Calculated properties

r2SCAN+rVV10 with HSE06 band edges predicts that monoclinic LuNbO4 (010)/hexagonal CdSe (11-20) has a valence offset (film less substrate) of -2.54 eV and a conduction offset (film less substrate) of 1.20 eV.
HSE06 predicts that monoclinic Ba3O2Cl2 [C2/m] has a calculated least direct gap of 4.28 eV and a calculated band gap with spin-orbit coupling of 3.85 eV.
r2SCAN gives Pd8B2As [C2/m] a colour CIELAB (L*) of 76, a colour CIELAB (a*) of 1, a colour CIELAB (b*) of 1 and a colour CIELAB (C*) of 1.
PBEsol predicts that cubic ScPdAs [F-43m] has a bulk modulus of 121 GPa.
mBEEF gives a neutral Zn-on-Zr antisite in HfZrZn4 [F-43m] (24-atom cell) a density of states within about 0.4 eV of the Fermi level of 0.737 states/eV per atom.
r2SCAN with spin–orbit coupling gives Cu2SnTe3 [Imm2] (remark: The undoped crystal's own electrons and holes change the coefficient by 10 μV/K or more up to 10²⁰ per cm³ at 300 K, up to 10²⁰ at 600 K and up to 10²¹ at 900 K, and the second set's often at heavier doping and lower temperature too. Those values, of which some even have their sign reversed, hang on the overlap, and on giving electrons and holes the same relaxation time. r2SCAN can close a real gap. HSE06 gives these bands no gap) a undoped conductivity over relaxation time (a, 300 K) of 24 ×10¹⁸ per Ω m s, a undoped conductivity over relaxation time (a, 600 K) of 28 ×10¹⁸ per Ω m s, a undoped conductivity over relaxation time (a, 900 K) of 34 ×10¹⁸ per Ω m s, a undoped conductivity over relaxation time (b, 300 K) of 12 ×10¹⁸ per Ω m s, a undoped conductivity over relaxation time (b, 600 K) of 14 ×10¹⁸ per Ω m s and a undoped conductivity over relaxation time (b, 900 K) of 17 ×10¹⁸ per Ω m s.
HSE06 gives orthorhombic KLi2F3 [Immm] (-0.8% (010) biaxial strain) a lowest optical phonon at the zone centre (negative if imaginary) of 113.8 cm⁻¹.
r2SCAN with HSE06 band edges gives a F substitutional on S (F_S) in tetragonal Ag2HgSiS4 [I-42m] (Δμ at the growth limit of lowest defect ΔHf) a formation energy with Fermi level at valence band top (charge +1) of -0.12 eV, a formation energy with Fermi level at valence band top (charge 0) of 1.36 eV and a formation energy with Fermi level at valence band top (charge -1) of 2.11 eV.
r2SCAN gives orthorhombic Ca3Ni4Ge4 [Immm] an absorption of a small sphere in water (400 to 700 nm) of 28 μm²/μm³ and an absorption of a small sphere in water (700 to 1350 nm) of 7.2 μm²/μm³.
HSE06 with spin–orbit coupling gives electrons in ilmenite-type MgGeO3 [R-3] a Seebeck coefficient at 600 K (doping 1e+18 per cm³) of -449 μV/K, a Seebeck coefficient at 600 K (doping 1e+19 per cm³) of -255 μV/K and a Seebeck coefficient at 600 K (doping 1e+20 per cm³) of -95 μV/K.
r2SCAN gives monoclinic Ni8GaSi2 [C2/m] a plasma frequency of 4.44 eV, a rms Fermi velocity of 3.59 ×10⁵ m/s, a resistivity times mean free path of 9.73 ×10⁻¹⁶ Ω m², a lowest plasma frequency of 4.23 eV, a highest plasma frequency of 4.59 eV and a resistivity times mean free path along best axis of 8.93 ×10⁻¹⁶ Ω m².
r2SCAN predicts that rhombohedral Sr7LaGe2V6O24 [R-3m] has a density of 5.81 g/cm³, a cohesive energy of 5.94 eV/atom and a states at Fermi level of 0.319 per eV per atom.
HSE06 predicts that Na2C2O4 [P21/c] has a calculated band gap of 5.18 eV.
vdW-DF-C09 gives LaYPtPd [F-43m] (remark: doubtful: it includes the strain energy of another functional's geometry) a formation energy of -0.93 eV per atom.
r2SCAN predicts that Ba2Ga3Sn [Pmm2] has an elastic constant (C44) of 28.0 GPa, an elastic constant (C55) of 38.8 GPa and an elastic constant (C66) of 29.0 GPa.
r2SCAN+D4 predicts that trigonal HfBi2 (0001) [P-3m1] has a surface energy of 0.15 J/m².
HSE06 gives the Mg–Mg complex (Mg_Al–Mg_Al) in rhombohedral perovskite LaAlO3 (remark: the host may rearrange around Mg_Al–Mg_Al(+1); a level of Mg_Al–Mg_Al may be missing) a net spin moment (charge +1) of 1 μB.
r2SCAN predicts that triclinic KIr(HF2)F4 [P1] has an energy above hull of 27 meV/atom, a cohesive energy of 3.75 eV/atom, a density of 4.47 g/cm³, a formation energy with spin-orbit coupling of -2.036 eV/atom and a cohesive energy with spin-orbit coupling of 3.69 eV/atom.
PBEsol gives MgCu2O3 [Pmmn] (-1% uniaxial strain along [100]) a volume of 9.9 Å³ per atom. Experiment gives unstrained MgCu2O3 (Pmmn) a volume of 9.94 Å³/atom (diffraction).
r2SCAN predicts that monoclinic Rb3Co(CN)6 [P21/c] has a strongest infrared line of 2170 cm-1, a strongest infrared line's intensity of 354 km/mol, a total infrared intensity of 1793 km/mol and a highest polar longitudinal frequency of 2176 cm-1.
r2SCAN gives tetragonal La4Ni3Al16 [P4/mmm] a unscreened plasma energy of free electrons of 2.89 eV, a least unscreened plasma energy over polarisations of 1.82 eV, a lowest plasmon of 14.56 eV, a sunlight absorbed by an opaque piece of 41 %, a daylight through a 10 nm film of 15 % and a width of hyperbolic range of 0.00 eV.
r2SCAN+rVV10 shifted to the HSE06 gap predicts that triclinic C16H10AgClN4O6 [P-1] has an onset of direct absorption at 1 per μm of 3.53 eV, a calculated onset above band gap of 0.03 eV, an onset of direct absorption at 10 per μm of 3.91 eV, a direct absorption at 589 nm of 0.00 per μm and an efficiency of an ideal solar cell 0.5 μm thick by direct absorption of 0.8 %.
r2SCAN gives hexagonal LaPdPb [P-62m] an absorption of a small sphere in water (400 to 700 nm) of 15 μm²/μm³ and an absorption of a small sphere in water (700 to 1350 nm) of 4.0 μm²/μm³.
r2SCAN gives tetragonal SrRu2SiP (001) [I4mm] (outermost layer a half-occupied layer of Sr, subsurface P and, on the other side, outermost layer a half-occupied layer of Sr, subsurface Si) a mean surface energy of 0.97 J/m² and a mean tensile surface stress averaged over directions of 0.3 N/m.